Computed values

Task: estimate the PBEsol result for Al4As4TeZn (space group R3m).
Answer: electron band mass 0.34 mₑ

In the lab, Bi2Br9Cs3 (P-3m1) shows a = 7.967, c = 9.842 Å (layered vacancy-ordered perovskite, 300 K, powder XRD).
Task: estimate the vdW-DF-cx result for Bi2Br9Cs3 (space group P-3m1).
Answer: unit-cell parameter a 7.921 Å and unit-cell parameter c 9.819 Å

Task: estimate the PBEsol result for Lu substituting for Sr in SrCeI4 (space group C2/c) (1 in 4).
Answer: mean density of states in a window of roughly ±0.4 eV centred on EF 1.328 states/eV per atom, degree of spin polarisation around EF 76.57 %, total magnetic moment per cell 5.757 μB and highest spin magnetic moment among all atomic sites 1.225 μB

Task: estimate the LDA result for S2Se4Ti2V (space group P3m1) (keeping the TaTi2S2Se4 lattice).
Answer: net spin moment 0.07 Bohr magnetons per atom

Task: estimate the r2SCAN+U result for the (12-1) surface of Ca2MnVO6 (space group P21/m) (ending in half a plane of O over half a plane of O and O).
Answer: calculated surface bandgap Eg 0.90 eV

Q: What does PBEsol give for a neutral Rh-on-Si antisite (5-fold site) in MgLa2Rh4Si3 (space group P-4m2) (30-atom cell, from the pure elements)?
A: The formation energy E_f is 2.28 eV.

Task: estimate the r2SCAN+rVV10 shifted to the HSE06 gap result for C6H13Cl2CoN5O4 (space group P-1).
Answer: refractive index n (λ → ∞) 1.73, electronic contribution to the dielectric constant 3.00, real part of the complex refractive index at 589 nm 1.77, birefringence in the long-wavelength limit 0.256, Δn(589 nm) 0.295 and νd 25

Task: estimate the MACE-MPA-0 (machine-learned potential) result for CoMn (space group Cmcm).
Answer: E_f 0.02 eV per atom